Calculated properties

ZrNbO4 (Cmmm) | HSE | calculated least direct gap 1.59 eV
MgZn3S4 (P-43m) | HSE | calculated least direct gap 3.62 eV [experiment: Zn0.75Mg0.25S (alloy, P63mc): band gap 3.95 eV (film, 300 K, optical transmission)]
HgCd3Te4 (P-43m) | GW (G₀W₀@r2SCAN) | calculated least direct gap 1.23 eV | quasiparticle weight at valence top 0.76 | quasiparticle weight at conduction bottom 0.79 | calculated band gap with spin-orbit coupling 0.97 eV | calculated least direct gap with spin-orbit coupling 0.97 eV [experiment: Cd0.75Hg0.25Te (alloy, F-43m): optical gap 1.03 eV (film, electrodeposited, annealed at 300 C, optical absorption), optical gap 1.15 eV (film, electrodeposited as x = 0.72, annealed at 300 C with Hg loss, optical absorption)]
Rb5Br2Cl3 (C2/m) | HSE | calculated least direct gap 5.66 eV | calculated band gap with spin-orbit coupling 5.58 eV
triclinic Bi₇Nb₃O₁₈ (P1, triclinic) | HSE | calculated least direct gap 3.29 eV | calculated band gap with spin-orbit coupling 3.25 eV | calculated least direct gap with spin-orbit coupling 3.25 eV
monoclinic BiV₃O₉ (P2₁, monoclinic) | HSE | calculated least direct gap 3.94 eV | calculated band gap with spin-orbit coupling 3.74 eV
cubic Sc₃Al₅O₁₂ (Ia3̄d, cubic) | HSE | calculated least direct gap 5.87 eV | calculated band gap with spin-orbit coupling 5.84 eV
Tl6SeI4 (P4/mnc) | vdW-DF3-opt2 | calculated least direct gap 1.35 eV [experiment: band gap 1.86 eV (tetragonal, direct)]
C11H18N8O3 (Pmn21) | HSE | calculated least direct gap 4.85 eV | calculated band gap with spin-orbit coupling 4.85 eV
trigonal Na₂UF₆ (P321, trigonal) | HSE | calculated least direct gap 3.49 eV
monoclinic In(SeH)Se (Cc, monoclinic) | HSE | calculated least direct gap 1.60 eV | calculated band gap with spin-orbit coupling 1.56 eV
LiGdUF8 (I-4) | HSE | calculated least direct gap 3.47 eV
triclinic C₁₈H₂₂N₄O₄ (P1̄, triclinic) | HSE | calculated least direct gap 3.21 eV | calculated band gap with spin-orbit coupling 3.20 eV
triclinic (NH₄)₂Nd₂(CO₃)(C₂O₄)₃·2H₂O (P1̄, triclinic) | r2SCAN+rVV10 (remark: 4f levels left out) | calculated least direct gap 3.73 eV
CaH4C4O6 (C2221) | r²SCAN | calculated least direct gap 5.31 eV
tetragonal ZnIn₂Po₄ (I4̄, tetragonal) | HSE | calculated least direct gap 0.60 eV | calculated band gap with spin-orbit coupling 0.00 eV
brannerite-type MgV₂O₆ (C2/m, monoclinic) | GW (G₀W₀@r2SCAN) | calculated least direct gap 4.55 eV | quasiparticle weight at valence top 0.72 | quasiparticle weight at conduction bottom 0.73
orthorhombic LaYO₃ | HSEsol | calculated least direct gap 6.31 eV | density 6.18 g/cm³ | energy above competing phases 22 meV/atom
SbSeI (Pnma) | HSE | calculated least direct gap 2.05 eV
Zn2MnPd2O8 (C2/m) | HSE | calculated least direct gap 2.80 eV
RhAsTe (P213) | HSE | calculated least direct gap 1.38 eV | calculated band gap with spin-orbit coupling 0.97 eV | calculated least direct gap with spin-orbit coupling 1.34 eV
rhombohedral CsRb₂Np₃S₈ (R3m, rhombohedral) | HSE | calculated least direct gap 1.46 eV
triclinic C₇H₁₃InO₂ (P1̄, triclinic) | r2SCAN+rVV10 | calculated least direct gap 3.20 eV
orthorhombic Rb₃TaTe₂Se₂ (Fmm2, orthorhombic) | HSE | calculated least direct gap 2.40 eV | calculated band gap with spin-orbit coupling 2.29 eV | calculated least direct gap with spin-orbit coupling 2.29 eV